DFT results

* Ba<sub>6</sub>PdAg<sub>5</sub> in Cmmm: r2SCAN mean Bader basin volume (Ba) 29.4 Å³, mean Bader basin volume (Pd) 36.6 Å³, mean Bader basin volume (Ag) 36.4 Å³
* NpZnCsTe₃ in #63: r2SCAN+rVV10 band centre from the valence band top (filled shells, Np 5f) -0.88 eV, electrons per atom (filled shells, Te 5s) 1.8, band centre from the valence band top (filled shells, Te 5s) -11.25 eV, electrons per atom (filled shells, Te 5p) 4.8, band centre from the valence band top (filled shells, Te 5p) -2.60 eV
* Ba2SrPb2Sn4 in C2/m: G0W0@HSE06 with spin-orbit coupling inversion energy by G0W0 (negative if inverted) -1.65 eV, margin of the class by G0W0 0.91 eV, lasting inversion energy by G0W0 -0.91 eV
* Ba2LaCu6 in P6/mmm: r2SCAN unscreened plasma energy of free electrons 4.14 eV, least unscreened plasma energy over polarisations 3.58 eV, lowest plasmon 7.64 eV, plasmonic quality −ε1/ε2 at 633 nm 0.54, sunlight absorbed by an opaque piece 41 %, daylight through a 10 nm film 38 %
* SrGaSbO5 in C2/c, electrons: HSE06 + SOC Seebeck coefficient at 900 K (doping 1e+18 per cm³) -501 μV/K, Seebeck coefficient at 900 K (doping 1e+19 per cm³) -305 μV/K, Seebeck coefficient at 900 K (doping 1e+20 per cm³) -130 μV/K
* Fe<sub>5</sub>Ga<sub>3</sub> (010) surface in Cmmm, terminated by a half-occupied layer of Ga over Fe<sub>3</sub>Ga: r2SCAN work function 4.28 eV
* SrTi<sub>2</sub>O<sub>5</sub> (101) surface in Cmmm: r2SCAN surface energy 0.90 J/m²
* SrPdSn<sub>2</sub> in Cmcm: PBEsol density of states within about 0.2 eV of the Fermi level 0.439 states/eV per atom, shear modulus (Hill average) 23.47 GPa, Young's modulus (Hill average) 62.66 GPa, Poisson's ratio (Hill average) 0.335, longitudinal speed of sound in a polycrystal 3.675 km/s, transverse speed of sound in a polycrystal 1.832 km/s
* TaAlB in Cmcm: r2SCAN nearest neighbours (B–B) 1.80 Å, nearest neighbours (Ta–B) 2.41 Å, nearest neighbours (Al–B) 2.47 Å
* RhPt<sub>6</sub>Au in C2/m: r2SCAN field gradient Vzz (Rh) -0.76 ×10²¹ V/m²
* Er<sub>2</sub>Pd<sub>2</sub>Pb in P4/mbm: r2SCAN volume 21.7 Å³ per atom [lab value: volume 21.52 Å³/atom (diffraction)]
* CsLiCeBr<sub>6</sub> in P-31c: HSE06 computed least direct gap 2.68 eV, computed band gap with spin-orbit coupling 2.47 eV, computed least direct gap with spin-orbit coupling 2.48 eV
* Cu<sub>2</sub>PdIn in F-43m: r2SCAN colour CIELAB (L*) 84, colour CIELAB (a*) 2, colour CIELAB (b*) 20, colour CIELAB (C*) 20
* CS<sub>2</sub> in Cmce, under 1.5 GPa pressure: HSE06+D3 computed smallest direct gap 3.722 eV
* CsMgPuF6 in Imma: r2SCAN volume 16.9 Å³ per atom
* Y<sub>3</sub>GaSe<sub>2</sub> in C2/m, temperature: 300, grain: 20, mass of: Se, mass: 27.0: Boltzmann equation in r2SCAN, with Se's mass set to 27 (remark: without scattering by electrons; metallic, and in good metals electrons carry most of the heat; the lattice part leaves out scattering by electrons, so may be too high) lattice thermal conductivity along b at 300 K by the Boltzmann equation in r2SCAN, with one element's mass changed 7.69 W/(m K), lattice thermal conductivity along c at 300 K by the Boltzmann equation in r2SCAN, with one element's mass changed 8.52 W/(m K), mean lattice thermal conductivity in grains of 20 nm at 300 K by the Boltzmann equation in r2SCAN, with one element's mass changed 2.63 W/(m K)
* Rh<sub>5</sub>Zn<sub>2</sub>GeB<sub>2</sub> in P4/mbm: r2SCAN (remark: metallic, and in good metals electrons carry most of the heat) bulk over shear modulus 2.64, longitudinal sound speed 5.86 km/s, transverse sound speed 2.94 km/s, mean sound speed 3.30 km/s, Debye temperature 425 K, minimum lattice thermal conductivity 1.2 W/(m K)
* NbSe<sub>2</sub> in R3m: r2SCAN+D3(BJ) density of states within about 0.2 eV of the Fermi level 0.697 states/eV per atom
* Nb<sub>2</sub>Ru in P-3m1: SCAN+rVV10 computed band gap 0.00 eV
* amorphous Ge49Sb12Se39: r2SCAN+rVV10 (remark: a learned potential made the glass) density 5.05 g/cm³
* Y3Ru3Zn8 in Immm: r2SCAN volume 17.2 Å³ per atom
* MgSb<sub>2</sub>SiTe<sub>6</sub> in P-1: r2SCAN+rVV10 density 5.60 g/cm³, energy above competing phases 38 meV/atom, cohesive energy 3.00 eV/atom, states at Fermi level 0.41 per eV per atom
* Lu<sub>2</sub>BiO<sub>2</sub> in I4/mmm: r2SCAN interband ε2 (0.5 eV) 19, interband ε2 (0.75 eV) 3.9, interband ε2 (1 eV) 1.5, interband ε2 (1.25 eV) 0.69, interband ε2 (1.5 eV) 0.36, interband ε2 (2 eV) 0.21
* Sr<sub>8</sub>ZnIn<sub>2</sub> in C2/m: r2SCAN energy of formation -0.27 eV per atom